DFT results

We ran DFT (r2SCAN) on Pd7As in Fm-3m and found that its ΔE_hull is 90 meV atom⁻¹, its cohesive energy Ec is 4.06 eV atom⁻¹, its D(EF) is 1.27 per eV per atom, its band value of the electronic specific heat coefficient is 23.92 mJ/(mol K²) and its mass per unit volume is 11.37 g/cc.
When Fe5B2Si in I4/mcm (+0.8% uniaxial strain along [100]) is calculated with PBEsol+DMFT, the electronic specific heat coefficient is 94.88 mJ/(mol K²).
We ran a learned potential, quasi-harmonic to first order, at constant pressure, on a structure that the potential relaxed and DFT didn't on Ni7Cd6 in R-3m and found that its heat capacity at constant pressure at 300 K by a learned potential is 320 J/(mol K).
When DyCoC in P42/mmc is calculated with DFT (r2SCAN), the ΔE_hull is 0.0 meV atom⁻¹, the D(EF) is 0.24 per eV per atom, the band value of the electronic specific heat coefficient is 1.68 mJ/(mol K²), the mass per unit volume is 8.53 g/cc and the total moment (4f moments not included) is 0.00 μB per formula unit.
When Mn2Hf3S8 in C2/m is calculated with DFT (r2SCAN), the lattice vibrational entropy at 50 K is 44 J/(mol K), the lattice vibrational entropy at 100 K is 131 J/(mol K), the lattice vibrational entropy at 200 K is 287 J/(mol K), the lattice vibrational entropy at 298 K is 400 J/(mol K), the lattice vibrational entropy at 600 K is 616 J/(mol K) and the lattice vibrational entropy at 1000 K is 779 J/(mol K).
When amorphous Al–Si–Y–O (18.9 at.% Al, 11.3 at.% Si, 7.5 at.% Y and 62.3 at.% O) is calculated with r2SCAN+rVV10 (remark: a learned potential made the glass), the vibrational entropy (300 K) is 1.83 k_B per atom and the zero-point vibrational energy (ZPVE) is 89.8 meV atom⁻¹.
When MnB2 (P6/mmm) is measured, the Sommerfeld coefficient is 2.799 mJ/(mol K²). We ran PBEsol+DMFT on MnB2 in Pmmn and found that its electronic specific heat coefficient is 7.125 mJ/(mol K²).
We ran r2SCAN+rVV10 on Sr2InTeSe5 in Cmc21 and found that its ΔE_hull is 75 meV atom⁻¹, its cohesive energy Ec is 3.71 eV atom⁻¹, its D(EF) is 0.06 per eV per atom, its band value of the electronic specific heat coefficient is 1.17 mJ/(mol K²), its mass per unit volume is 5.31 g/cc and its E_form (SOC) is -1.203 eV atom⁻¹.
We ran DFT (r2SCAN) on Co2TiIn in Fm-3m and found that its ΔE_hull is 0.0 meV atom⁻¹, its cohesive energy Ec is 4.40 eV atom⁻¹, its D(EF) is 0.29 per eV per atom, its band value of the electronic specific heat coefficient is 2.80 mJ/(mol K²) and its mass per unit volume is 8.30 g/cc.
When amorphous C:H (84 at.% C and 16 at.% H, 2.822 g/cc) is calculated with r2SCAN+rVV10 (remark: a learned potential made the glass; the glass is under strong stress), the vibrational entropy (300 K) is 0.425 k_B per atom and the zero-point vibrational energy (ZPVE) is 198 meV atom⁻¹.
Experimentally, ZnTe (F-43m) has a heat capacity of 49.7 J/(mol K) (zincblende, 298 K). We ran r2SCAN+rVV10 on ZnTe and found that its constant-volume heat capacity (Cv, 50 K) is 20.6 J/(mol K), its constant-volume heat capacity (Cv, 100 K) is 36.8 J/(mol K), its constant-volume heat capacity (Cv, 200 K) is 46.0 J/(mol K), its constant-volume heat capacity (Cv, 298 K) is 48.0 J/(mol K), its constant-volume heat capacity (Cv, 600 K) is 49.4 J/(mol K) and its constant-volume heat capacity (Cv, 1000 K) is 49.8 J/(mol K).
We ran DFT (r2SCAN) on Hf2NbZn in P4/mmm and found that its ΔE_hull is 70 meV atom⁻¹, its cohesive energy Ec is 5.24 eV atom⁻¹, its D(EF) is 1.06 per eV per atom, its band value of the electronic specific heat coefficient is 9.96 mJ/(mol K²), its mass per unit volume is 11.29 g/cc and its E_form (SOC) is -0.085 eV atom⁻¹.
When Ti2CuAs3 in P-4m2 is calculated with DFT (r2SCAN), the ΔE_hull is 100 meV atom⁻¹, the cohesive energy Ec is 4.25 eV atom⁻¹, the D(EF) is 0.52 per eV per atom, the band value of the electronic specific heat coefficient is 7.32 mJ/(mol K²) and the mass per unit volume is 6.61 g/cc.
We ran DFT (r2SCAN) on ordered GaSb0.5P0.5 in I-42d and found that its constant-volume heat capacity (Cv, 50 K) is 13.6 J/(mol K), its constant-volume heat capacity (Cv, 100 K) is 28.2 J/(mol K), its constant-volume heat capacity (Cv, 200 K) is 41.4 J/(mol K), its constant-volume heat capacity (Cv, 298 K) is 45.6 J/(mol K), its constant-volume heat capacity (Cv, 600 K) is 48.8 J/(mol K) and its constant-volume heat capacity (Cv, 1000 K) is 49.4 J/(mol K).
When NiGe in P4/nmm is calculated with r2SCAN, harmonic, at constant volume, the harmonic heat capacity at 298 K by r2SCAN is 47.0 J/(mol K).
When Eu2MgTaO6 in P21/c is calculated with DFT (r2SCAN), the ΔE_hull is 0.0 meV atom⁻¹, the cohesive energy Ec is 6.42 eV atom⁻¹, the D(EF) is 1.02 per eV per atom, the band value of the electronic specific heat coefficient is 24.0 mJ/(mol K²), the mass per unit volume is 8.13 g/cc and the E_form (SOC) is -3.316 eV atom⁻¹.
We ran DFT (r2SCAN) on ZrTiCo in Imma and found that its ΔE_hull is 62 meV atom⁻¹, its cohesive energy Ec is 5.24 eV atom⁻¹, its D(EF) is 0.71 per eV per atom, its band value of the electronic specific heat coefficient is 5.01 mJ/(mol K²) and its mass per unit volume is 6.80 g/cc.
When FePt2Cd in P4/mmm is calculated with DFT (r2SCAN), the ΔE_hull is 0.0 meV atom⁻¹, the cohesive energy Ec is 4.65 eV atom⁻¹, the D(EF) is 0.28 per eV per atom, the band value of the electronic specific heat coefficient is 2.68 mJ/(mol K²), the mass per unit volume is 14.93 g/cc and the E_form (SOC) is -0.352 eV atom⁻¹.
When SrAuGa in P63/mmc is calculated with DFT (r2SCAN), the ΔE_hull is 27 meV atom⁻¹, the cohesive energy Ec is 3.38 eV atom⁻¹, the D(EF) is 0.56 per eV per atom, the band value of the electronic specific heat coefficient is 3.99 mJ/(mol K²), the mass per unit volume is 7.77 g/cc and the E_form (SOC) is -0.714 eV atom⁻¹.
When TiPt2 in Immm is calculated with DFT (r2SCAN), the ΔE_hull is 43 meV atom⁻¹, the cohesive energy Ec is 6.29 eV atom⁻¹, the D(EF) is 0.57 per eV per atom, the band value of the electronic specific heat coefficient is 4.02 mJ/(mol K²), the mass per unit volume is 15.9 g/cc and the E_form (SOC) is -0.922 eV atom⁻¹.
We ran r2SCAN+rVV10 on Sr5P4 in Cmce and found that its constant-volume heat capacity (Cv, 50 K) is 73.8 J/(mol K), its constant-volume heat capacity (Cv, 100 K) is 150.3 J/(mol K), its constant-volume heat capacity (Cv, 200 K) is 199.8 J/(mol K), its constant-volume heat capacity (Cv, 298 K) is 212.4 J/(mol K), its constant-volume heat capacity (Cv, 600 K) is 221.4 J/(mol K) and its constant-volume heat capacity (Cv, 1000 K) is 223.2 J/(mol K).
In the lab, Y3Al5O12 (Ia-3d) shows a heat capacity of 350 J/(mol K) (garnet, single crystal, 300 K). We ran DFT (r2SCAN) on YAG (Y3Al5O12) in Ia-3d and found that its constant-volume heat capacity (Cv, 50 K) is 24 J/(mol K), its constant-volume heat capacity (Cv, 100 K) is 100 J/(mol K), its constant-volume heat capacity (Cv, 200 K) is 254 J/(mol K), its constant-volume heat capacity (Cv, 298 K) is 346 J/(mol K), its constant-volume heat capacity (Cv, 600 K) is 450 J/(mol K) and its constant-volume heat capacity (Cv, 1000 K) is 480 J/(mol K).
When Sc3Se5 in C2/m is calculated with PET-MAD, harmonic, on a structure that the potential relaxed and DFT didn't, the first phononic band gap edge ratio from a machine-learned interatomic potential (upper/lower, 1 when there is no gap) is 1, the ZPE (MLIP) is 28.7 meV atom⁻¹ and the MLIP vibrational entropy S_vib at 298 K is 285.6 J/(mol K).
We ran PBEsol+DMFT on Zr2VSe6 in R-3 and found that its electronic specific heat coefficient is 49.986 mJ/(mol K²).
We ran PBEsol+DMFT on the (110) surface of Pd2NiTe4 in C2/m (7.6 Å film) and found that its electronic specific heat coefficient is 10.465 mJ/(mol K²).
When Hf6NiGa2 in P-62m is calculated with PBEsol+DMFT, the electronic specific heat coefficient is 23.166 mJ/(mol K²).
We ran PBEsol+DMFT on RuCu2Al3 in P-3m1 and found that its electronic specific heat coefficient is 4.542 mJ/(mol K²).
When Sc3RhO in Cmcm is calculated with r2SCAN, quasi-harmonic to first order, at constant pressure, with the electrons' part, if any, the r2SCAN isobaric heat capacity at 300 K is 118.5 J/(mol K).
In experiments on ZrRe2 (P63/mmc), the Sommerfeld coefficient is 12.9 mJ/(mol K²) (at low temperatures, from the heat capacity, on a polycrystal). When ZrRe2 in P63/mmc is calculated with DFT (r2SCAN), the ΔE_hull is 0.0 meV atom⁻¹, the cohesive energy Ec is 7.34 eV atom⁻¹, the D(EF) is 0.76 per eV per atom, the band value of the electronic specific heat coefficient is 5.37 mJ/(mol K²), the mass per unit volume is 14.78 g/cc and the E_form (SOC) is -0.423 eV atom⁻¹.
When Sr3Ag4Sn4 in Immm is calculated with DFT (r2SCAN), the ΔE_hull is 73 meV atom⁻¹, the cohesive energy Ec is 3.13 eV atom⁻¹, the D(EF) is 0.49 per eV per atom, the band value of the electronic specific heat coefficient is 12.6 mJ/(mol K²), the mass per unit volume is 6.43 g/cc and the E_form (SOC) is -0.416 eV atom⁻¹.
When CrPd2Au6 in C2/m is calculated with DFT (r2SCAN), the ΔE_hull is 0.0 meV atom⁻¹, the cohesive energy Ec is 3.69 eV atom⁻¹, the D(EF) is 0.34 per eV per atom, the band value of the electronic specific heat coefficient is 7.29 mJ/(mol K²), the mass per unit volume is 16.05 g/cc and the E_form (SOC) is -0.120 eV atom⁻¹.
When Sr2Au3ZnSn4 in P-4m2 is calculated with DFT (r2SCAN), the ΔE_hull is 0.0 meV atom⁻¹, the cohesive energy Ec is 3.39 eV atom⁻¹, the D(EF) is 0.33 per eV per atom, the band value of the electronic specific heat coefficient is 7.8 mJ/(mol K²), the mass per unit volume is 8.74 g/cc and the E_form (SOC) is -0.562 eV atom⁻¹.